DFT results

(111)-oriented IrRhGd₂ surface (space group Fm3̄m) | DFT (r2SCAN) | work function 3.20 eV
CoVGe (space group P4/nmm) | DFT (r2SCAN) | volume 14.3 Å³ per atom
C18H12N6NiS4 (space group P-1), at 2 GPa | r2SCAN+rVV10 (remark: doubtful: the cell isn't fully relaxed) | volume 11.1 Å³ per atom [measured: C18H12N6NiS4 (P-1) at ambient pressure: volume = 12.44 Å³/atom (100 K, diffraction)]
Pd2CrO6 (space group P-1) | r2SCAN+rVV10 | shear modulus 46.2 GPa | Young's modulus 117 GPa | Poisson ratio 0.26 | density 5.97 g/cm³ | hydrostatic bulk modulus 50.6 GPa | universal anisotropy index 8.3
ScTeI (space group P3m1), nanosheet, 4 ML | rVV10 | cleavage energy 0.40 J/m²
PdAgRbSe₂ (space group P2₁/m) | DD-r2SCANH with spin-orbit coupling | excess of the least direct gap over the band gap by DD-r2SCANH 0.67 eV
SnI₄O₁₂ (space group P1̄) | r2SCAN+rVV10 | isochoric specific heat at 298 K 0.397 J/(g K)
Sn2Si5 (space group C2/m), neutral Sn vacancy (next to 3 Si and 1 Sn), 42-atom cell, Sn-rich | hybrid DFT (HSE06) (remark: doubtful: it includes the strain energy of another functional's geometry) | formation energy 3.75 eV